DFT results

Task: estimate the r2SCAN result for Ca2Au2Pb (P4/mbm) (remark: metallic, and in good metals electrons carry most of the heat).
Answer: bulk-to-shear modulus ratio 2.43, longitudinal wave velocity 3.05 km s⁻¹, shear sound velocity 1.57 km s⁻¹, v_m 1.76 km s⁻¹, Debye temp. 180 K and κ_ph,min 0.40 W/(m K)

Task: estimate the r2SCAN+rVV10 result for rhombohedral In2Se3 (R-3, No. 148).
Answer: bulk-to-shear modulus ratio 2.34, longitudinal wave velocity 3.59 km s⁻¹, shear sound velocity 1.87 km s⁻¹, v_m 2.09 km s⁻¹, Debye temp. 210 K and κ_ph,min 0.46 W/(m K)

Task: estimate the r2SCAN result for tetragonal ZrPt6Ga (P4/mmm, No. 123) (remark: metallic, and in good metals electrons carry most of the heat).
Answer: bulk-to-shear modulus ratio 2.85, longitudinal wave velocity 4.43 km s⁻¹, shear sound velocity 2.17 km s⁻¹, v_m 2.43 km s⁻¹, Debye temp. 290 K and κ_ph,min 0.78 W/(m K)

Task: estimate the r2SCAN result for rhombohedral ScAu4Zn2Al (R-3m, No. 166) (remark: metallic, and in good metals electrons carry most of the heat).
Answer: bulk-to-shear modulus ratio 4.35, longitudinal wave velocity 3.53 km s⁻¹, shear sound velocity 1.48 km s⁻¹, v_m 1.68 km s⁻¹, Debye temp. 195 K and κ_ph,min 0.55 W/(m K)

Task: estimate the r2SCAN result for orthorhombic YScSe3 (Cmcm, No. 63).
Answer: bulk-to-shear modulus ratio 2.41, longitudinal wave velocity 4.72 km s⁻¹, shear sound velocity 2.44 km s⁻¹, v_m 2.73 km s⁻¹, Debye temp. 283 K and κ_ph,min 0.65 W/(m K)

Task: estimate the r2SCAN+rVV10 result for monoclinic Sr2AuP2 (C2/m, No. 12) (remark: metallic, and in good metals electrons carry most of the heat).
Answer: bulk-to-shear modulus ratio 1.76, longitudinal wave velocity 4.32 km s⁻¹, shear sound velocity 2.46 km s⁻¹, v_m 2.73 km s⁻¹, Debye temp. 281 K and κ_ph,min 0.61 W/(m K)

Q: What does r2SCAN give for tetragonal TaMnPd6 (P4/mmm, No. 123) (remark: metallic, and in good metals electrons carry most of the heat)?
A: The bulk-to-shear modulus ratio is 2.19, the longitudinal wave velocity is 5.00 km s⁻¹, the shear sound velocity is 2.66 km s⁻¹, the v_m is 2.98 km s⁻¹, the Debye temp. is 359 K and the κ_ph,min is 0.94 W/(m K).

Q: What does r2SCAN+rVV10 give for triclinic C6H22N4OS3Sn (P-1, No. 2)?
A: The bulk-to-shear modulus ratio is 2.43, the longitudinal wave velocity is 4.03 km s⁻¹, the shear sound velocity is 2.08 km s⁻¹, the v_m is 2.32 km s⁻¹, the Debye temp. is 327 K and the κ_ph,min is 1.0 W/(m K).

Q: What does r2SCAN give for tetragonal Mg5Ga4Al4 (I4/m, No. 87) (remark: metallic, and in good metals electrons carry most of the heat)?
A: The bulk-to-shear modulus ratio is 2.59, the longitudinal wave velocity is 5.21 km s⁻¹, the shear sound velocity is 2.63 km s⁻¹, the v_m is 2.95 km s⁻¹, the Debye temp. is 331 K and the κ_ph,min is 0.83 W/(m K).

Q: What does r2SCAN give for NiSnSe (Pca21) (remark: metallic, and in good metals electrons carry most of the heat)?
A: The bulk-to-shear modulus ratio is 1.74, the longitudinal wave velocity is 4.78 km s⁻¹, the shear sound velocity is 2.73 km s⁻¹, the v_m is 3.03 km s⁻¹, the Debye temp. is 341 K and the κ_ph,min is 0.81 W/(m K).

Task: estimate the r2SCAN result for tetragonal BaPtZnSn2 (P4/nmm, No. 129) (remark: metallic, and in good metals electrons carry most of the heat).
Answer: bulk-to-shear modulus ratio 2.34, longitudinal wave velocity 3.56 km s⁻¹, shear sound velocity 1.86 km s⁻¹, v_m 2.08 km s⁻¹, Debye temp. 212 K and κ_ph,min 0.48 W/(m K)

Q: What does r2SCAN+rVV10 give for monoclinic PdNTe (P21/c, No. 14) (remark: metallic, and in good metals electrons carry most of the heat)?
A: The bulk-to-shear modulus ratio is 2.51, the longitudinal wave velocity is 2.33 km s⁻¹, the shear sound velocity is 1.19 km s⁻¹, the v_m is 1.33 km s⁻¹, the Debye temp. is 141 K and the κ_ph,min is 0.33 W/(m K).

Q: What does r2SCAN+rVV10 give for tetragonal Cd2SeS (P-4m2, No. 115)?
A: The bulk-to-shear modulus ratio is 3.86, the longitudinal wave velocity is 3.87 km s⁻¹, the shear sound velocity is 1.70 km s⁻¹, the v_m is 1.92 km s⁻¹, the Debye temp. is 191 K and the κ_ph,min is 0.45 W/(m K).

Task: estimate the r2SCAN+U result for triclinic Ca2Cr2O7 (P-1, No. 2).
Answer: bulk-to-shear modulus ratio 1.98, longitudinal wave velocity 6.26 km s⁻¹, shear sound velocity 3.44 km s⁻¹, v_m 3.83 km s⁻¹, Debye temp. 487 K and κ_ph,min 1.3 W/(m K)

Task: estimate the r2SCAN result for Y2Zn17 (P63/mmc) (remark: metallic, and in good metals electrons carry most of the heat).
Answer: bulk-to-shear modulus ratio 1.53, longitudinal wave velocity 4.94 km s⁻¹, shear sound velocity 2.92 km s⁻¹, v_m 3.23 km s⁻¹, Debye temp. 386 K and κ_ph,min 0.97 W/(m K)

Q: What does r2SCAN+rVV10 give for monoclinic (NH4)2MgF4 (P21/c, No. 14)?
A: The bulk-to-shear modulus ratio is 2.20, the longitudinal wave velocity is 6.37 km s⁻¹, the shear sound velocity is 3.39 km s⁻¹, the v_m is 3.79 km s⁻¹, the Debye temp. is 580 K and the κ_ph,min is 1.9 W/(m K).

Task: estimate the r2SCAN result for cubic TaWCr4 (F-43m, No. 216) (remark: metallic, and in good metals electrons carry most of the heat).
Answer: bulk-to-shear modulus ratio 3.59, longitudinal wave velocity 5.63 km s⁻¹, shear sound velocity 2.54 km s⁻¹, v_m 2.86 km s⁻¹, Debye temp. 360 K and κ_ph,min 1.1 W/(m K)

Q: What does r2SCAN give for trigonal Hf3TiSb2As2 (P3m1, No. 156) (remark: metallic, and in good metals electrons carry most of the heat)?
A: The bulk-to-shear modulus ratio is 1.83, the longitudinal wave velocity is 4.59 km s⁻¹, the shear sound velocity is 2.58 km s⁻¹, the v_m is 2.87 km s⁻¹, the Debye temp. is 310 K and the κ_ph,min is 0.71 W/(m K).

Q: What does r2SCAN+rVV10 give for monoclinic ScTa2S6 (C2/m, No. 12) (remark: metallic, and in good metals electrons carry most of the heat)?
A: The bulk-to-shear modulus ratio is 1.43, the longitudinal wave velocity is 3.85 km s⁻¹, the shear sound velocity is 2.31 km s⁻¹, the v_m is 2.56 km s⁻¹, the Debye temp. is 277 K and the κ_ph,min is 0.63 W/(m K).

Q: What does r2SCAN give for tetragonal ScAlGe2 (I4/mmm, No. 139) (remark: metallic, and in good metals electrons carry most of the heat)?
A: The bulk-to-shear modulus ratio is 1.76, the longitudinal wave velocity is 5.28 km s⁻¹, the shear sound velocity is 3.00 km s⁻¹, the v_m is 3.34 km s⁻¹, the Debye temp. is 381 K and the κ_ph,min is 0.93 W/(m K).

Task: estimate the r2SCAN+rVV10 result for triclinic HgC12N6H8Cl2 (P-1, No. 2).
Answer: bulk-to-shear modulus ratio 2.63, longitudinal wave velocity 2.90 km s⁻¹, shear sound velocity 1.46 km s⁻¹, v_m 1.64 km s⁻¹, Debye temp. 216 K and κ_ph,min 0.64 W/(m K)

Task: estimate the r2SCAN result for hexagonal RhPtZn3Sn2 (P63/mmc, No. 194) (remark: metallic, and in good metals electrons carry most of the heat).
Answer: bulk-to-shear modulus ratio 2.93, longitudinal wave velocity 4.32 km s⁻¹, shear sound velocity 2.09 km s⁻¹, v_m 2.35 km s⁻¹, Debye temp. 268 K and κ_ph,min 0.69 W/(m K)

Task: estimate the r2SCAN result for cubic CaRhP (P213, No. 198) (remark: metallic, and in good metals electrons carry most of the heat).
Answer: bulk-to-shear modulus ratio 4.73, longitudinal wave velocity 5.13 km s⁻¹, shear sound velocity 2.08 km s⁻¹, v_m 2.36 km s⁻¹, Debye temp. 261 K and κ_ph,min 0.71 W/(m K)

Q: What does r2SCAN+rVV10 give for C10H8Br2N2Pb (C2/c)?
A: The bulk-to-shear modulus ratio is 3.88, the longitudinal wave velocity is 2.38 km s⁻¹, the shear sound velocity is 1.04 km s⁻¹, the v_m is 1.17 km s⁻¹, the Debye temp. is 148 K and the κ_ph,min is 0.44 W/(m K).

Task: estimate the r2SCAN result for tetragonal Ta8Pt (I4/mmm, No. 139) (remark: metallic, and in good metals electrons carry most of the heat).
Answer: bulk-to-shear modulus ratio 2.66, longitudinal wave velocity 4.37 km s⁻¹, shear sound velocity 2.19 km s⁻¹, v_m 2.45 km s⁻¹, Debye temp. 281 K and κ_ph,min 0.72 W/(m K)

Task: estimate the r2SCAN result for Rb2Na4P6O18·6H2O (P-1).
Answer: bulk-to-shear modulus ratio 1.94, longitudinal wave velocity 4.26 km s⁻¹, shear sound velocity 2.35 km s⁻¹, v_m 2.62 km s⁻¹, Debye temp. 343 K and κ_ph,min 0.96 W/(m K)

Task: estimate the r2SCAN result for orthorhombic Al2SnO5 (Cmcm, No. 63).
Answer: bulk-to-shear modulus ratio 2.17, longitudinal wave velocity 7.93 km s⁻¹, shear sound velocity 4.23 km s⁻¹, v_m 4.73 km s⁻¹, Debye temp. 634 K and κ_ph,min 1.9 W/(m K)

Task: estimate the r2SCAN result for monoclinic GeIrSe (P21/c, No. 14).
Answer: bulk-to-shear modulus ratio 1.61, longitudinal wave velocity 5.02 km s⁻¹, shear sound velocity 2.93 km s⁻¹, v_m 3.25 km s⁻¹, Debye temp. 368 K and κ_ph,min 0.88 W/(m K)

Task: estimate the r2SCAN+rVV10 result for orthorhombic BaFe2Se3 (Pmc21, No. 26).
Answer: bulk-to-shear modulus ratio 2.00, longitudinal wave velocity 3.51 km s⁻¹, shear sound velocity 1.93 km s⁻¹, v_m 2.15 km s⁻¹, Debye temp. 219 K and κ_ph,min 0.48 W/(m K)
In experiments on BaFe2Se3 (orthorhombic, double chains of edge-sharing FeSe4 tetrahedra, Pnma), the Debye temperature is 205 K (single crystal, calorimetric, heat capacity).

Task: estimate the r2SCAN result for monoclinic Pt4CuSn (C2/m, No. 12) (remark: metallic, and in good metals electrons carry most of the heat).
Answer: bulk-to-shear modulus ratio 5.13, longitudinal wave velocity 3.95 km s⁻¹, shear sound velocity 1.55 km s⁻¹, v_m 1.76 km s⁻¹, Debye temp. 210 K and κ_ph,min 0.63 W/(m K)

Q: What does r2SCAN give for orthorhombic La2Al2GeS8 (Cmc21, No. 36)?
A: The bulk-to-shear modulus ratio is 2.04, the longitudinal wave velocity is 4.88 km s⁻¹, the shear sound velocity is 2.66 km s⁻¹, the v_m is 2.96 km s⁻¹, the Debye temp. is 311 K and the κ_ph,min is 0.70 W/(m K).

Q: What does r2SCAN give for Ho2Co2Al (Immm) (remark: metallic, and in good metals electrons carry most of the heat)?
A: The bulk-to-shear modulus ratio is 2.71, the longitudinal wave velocity is 3.91 km s⁻¹, the shear sound velocity is 1.95 km s⁻¹, the v_m is 2.18 km s⁻¹, the Debye temp. is 247 K and the κ_ph,min is 0.63 W/(m K).